Computed values

We ran DFT-r2SCAN on C15 MgZn$_{2}$ and found that its average volume per atom is 16 Å³ per atom. In the lab, MgZn2 (P63/mmc) shows a volume of 16.23 Å³/atom (diffraction).

We ran DFT-r2SCAN on Sn$_{2}$Cd$_{3}$STe$_{4}$ (C2/m) and found that its average volume per atom is 28 Å³ per atom.

We ran r2SCAN+rVV10 on Na(BF$_{4}$)$_{2}$ (C2/m) and found that its average volume per atom is 12 Å³ per atom.

When ZnCd2Te3 (Cmc21) is calculated with PET-MAD-S 1.6+D3(BJ) (machine-learned potential), the average volume per atom is 32 Å³ per atom.

We ran PET-OMat-S+D3(BJ) (machine-learned potential) on MgAl$_{2}$Se$_{4}$ (I422) and found that its average volume per atom is 23 Å³ per atom.

We ran DFT-r2SCAN on TaVO$_{5}$ (Pnma) and found that its average volume per atom is 16 Å³ per atom. Measurements on it find a volume of 16.19 Å³/atom (diffraction).

When TlSc$_{2}$PuO$_{8}$ (Cmmm) is calculated with DFT-r2SCAN, the average volume per atom is 13 Å³ per atom.

When TaSe2 (R-3m) (-0.8% biaxial strain in the (0001) plane) is calculated with r2SCAN+D3(BJ), the average volume per atom is 22 Å³ per atom. When unstrained TaSe2 (P63/mmc) is measured, the volume is 21.75 Å³/atom (diffraction).

We ran DFT-r2SCAN on BaAu (Pnma) and found that its average volume per atom is 33 Å³ per atom. Measurements on it find a volume of 32.83 Å³/atom (diffraction).

When Cs5H4F (C2/m) is calculated with DFT-r2SCAN, the average volume per atom is 31 Å³ per atom.

We ran SevenNet-0 (machine-learned potential) on BaAg$_{2}$IrF$_{8}$ (P2/m) ((100) in-plane biaxial strain of +3%) and found that its average volume per atom is 17 Å³ per atom.

When Pd3AuZn (C2/c) is calculated with PET-OMat-S (machine-learned potential), the average volume per atom is 16 Å³ per atom.